Simulation summary

In the lab, SrZn2Sb2 (P-3m1) shows a thermal conductivity of 1.94 W/(m K) (295 K, less the electrons' part). With Boltzmann equation in r2SCAN+rVV10, we obtain for SrZn2Sb2 in #62 (temperature: 300) a direction-averaged lattice contribution to the thermal conductivity at 300 K from Boltzmann transport theory at the r2SCAN level of 1.03 W/mK, a r2SCAN BTE phonon thermal conductivity κph in the direction of poorest heat conduction at 300 K of 0.66 W/mK, a highest-to-lowest directional ratio of lattice thermal conductivity κl at 300 K obtained by solving the BTE with r2SCAN force constants of 2.52, a mean ratio of phonon line width to phonon frequency at 300 K (DFT-BTE, r2SCAN) of 3.72 % and an off-diagonal fraction κOD/κL at 300 K (BTE, r2SCAN) of 18.26 %. With Boltzmann equation in r2SCAN+rVV10, we obtain for RbBeP in #62 (temperature: 300) a direction-averaged lattice contribution to the thermal conductivity at 300 K from Boltzmann transport theory at the r2SCAN level of 3.86 W/mK, a vdW-corrected r2SCAN phonon thermal conductivity κph in the direction of poorest heat conduction at 300 K of 0.99 W/mK, a ratio of the largest to the smallest principal lattice thermal conductivity at 300 K in r2SCAN with van der Waals interactions of 9.7, a mode-averaged phonon linewidth normalized by frequency at 300 K in r2SCAN with van der Waals corrections of 2.8 % and an off-diagonal fraction κOD/κL at 300 K (BTE, r2SCAN) of 2.00 %. With Boltzmann equation in r2SCAN, we obtain for LaTa7O19 in #1 (temperature: 300) a direction-averaged lattice contribution to the thermal conductivity at 300 K from Boltzmann transport theory at the r2SCAN level of 4.56 W/mK, a lattice thermal conductivity along the least conductive direction at 300 K (r2SCAN) of 1.96 W/mK, a lattice thermal conductivity anisotropy κ_max/κ_min at 300 K (r2SCAN) of 4.6, a r2SCAN average phonon linewidth-to-frequency ratio at 300 K of 2.8 % and an off-diagonal fraction κOD/κL at 300 K (BTE, r2SCAN) of 16.01 %. With Boltzmann equation in r2SCAN, we obtain for RaMnO3 in P63/mmc (temperature: 300) (remark: without scattering by spins) a direction-averaged lattice contribution to the thermal conductivity at 300 K from Boltzmann transport theory at the r2SCAN level of 18.00 W/mK, a lattice thermal conductivity along the least conductive direction at 300 K (r2SCAN) of 3.46 W/mK and a lattice thermal conductivity anisotropy κ_max/κ_min at 300 K (r2SCAN) of 13.6.